{"compound": "Cs₃Re₂OCl₁₀", "space_group": "I4/mmm", "method": "DFT-HSE06", "computed smallest valence-to-conduction band separation at the same k-point [eV]": 1.30}
{"compound": "Ba₃Sn₂O₇", "space_group": "Cmmm", "method": "DFT-HSE06", "computed smallest valence-to-conduction band separation at the same k-point [eV]": 3.66, "computed E_g (with SOC) [eV]": 3.52, "computed smallest same-k valence-to-conduction gap with SOC [eV]": 3.65}
{"compound": "Na₂GeTe₄", "space_group": "P2₁/c", "method": "HSEsol", "computed smallest valence-to-conduction band separation at the same k-point [eV]": 1.32, "density [g/cm3]": 4.60, "formation energy with respect to competing phases [meV per atom]": 44}
{"compound": "InTe", "space_group": "R3m", "method": "DFT-HSE06", "computed smallest valence-to-conduction band separation at the same k-point [eV]": 1.02, "computed E_g (with SOC) [eV]": 0.91, "computed smallest same-k valence-to-conduction gap with SOC [eV]": 0.91, "measured": "InTe (I4/mcm): band gap = 0.22 eV (polycrystal, optical absorption); InTe (tetragonal TlSe-type, I4/mcm): band gap = 0.4 eV (77 K, scanning tunnelling spectroscopy)"}
{"compound": "C₅H₉Br₃O₂", "space_group": "P2₁/m", "method": "DFT-HSE06", "computed smallest valence-to-conduction band separation at the same k-point [eV]": 4.35, "computed E_g (with SOC) [eV]": 4.00}
{"compound": "RbLuBeSe3", "space_group": "Cmcm", "method": "DFT-HSE06", "computed smallest valence-to-conduction band separation at the same k-point [eV]": 3.07, "computed E_g (with SOC) [eV]": 2.88}
{"compound": "CdInCrS₄", "space_group": "Imma", "method": "DFT-HSE06", "computed smallest valence-to-conduction band separation at the same k-point [eV]": 2.52}
{"compound": "Rb₂BaPu₃O₁₂", "space_group": "R3̄m", "method": "DFT-r2SCAN", "computed smallest valence-to-conduction band separation at the same k-point [eV]": 1.16, "computed E_g (with SOC) [eV]": 0.76}
{"compound": "SrAsO3", "space_group": "P1", "method": "DFT-HSE06", "computed smallest valence-to-conduction band separation at the same k-point [eV]": 5.20, "computed E_g (with SOC) [eV]": 4.80}
{"compound": "FePaAsO₅", "space_group": "C2/c", "method": "DFT-HSE06", "computed smallest valence-to-conduction band separation at the same k-point [eV]": 3.18, "computed E_g (with SOC) [eV]": 3.06}
{"compound": "Ga4Sb3As", "space_group": "P-43m", "method": "DFT-HSE06", "computed smallest valence-to-conduction band separation at the same k-point [eV]": 0.71, "computed E_g (with SOC) [eV]": 0.25, "computed smallest same-k valence-to-conduction gap with SOC [eV]": 0.49, "measured": "GaAs0.25Sb0.75 (alloy, F-43m): band gap = 0.68 eV (polycrystal, 300 K, optical)"}
{"compound": "Sr₆N₃I₂Cl", "space_group": "P3̄m1", "method": "DFT-HSE06", "computed smallest valence-to-conduction band separation at the same k-point [eV]": 2.86, "computed E_g (with SOC) [eV]": 2.85, "computed smallest same-k valence-to-conduction gap with SOC [eV]": 2.85}
{"compound": "YSe₂", "space_group": "C2/m", "method": "DFT-HSE06", "computed smallest valence-to-conduction band separation at the same k-point [eV]": 2.19}
{"compound": "TlCrP₂O₇", "space_group": "P2₁/c", "method": "r2SCAN+U", "computed smallest valence-to-conduction band separation at the same k-point [eV]": 3.44, "computed E_g (with SOC) [eV]": 3.42}
{"compound": "NaSr₂IrO₆", "space_group": "P2₁/c", "method": "DFT-HSE06", "computed smallest valence-to-conduction band separation at the same k-point [eV]": 1.28}
{"compound": "CaThB2N4", "space_group": "R32", "method": "DFT-HSE06", "computed smallest valence-to-conduction band separation at the same k-point [eV]": 3.10, "computed E_g (with SOC) [eV]": 3.08}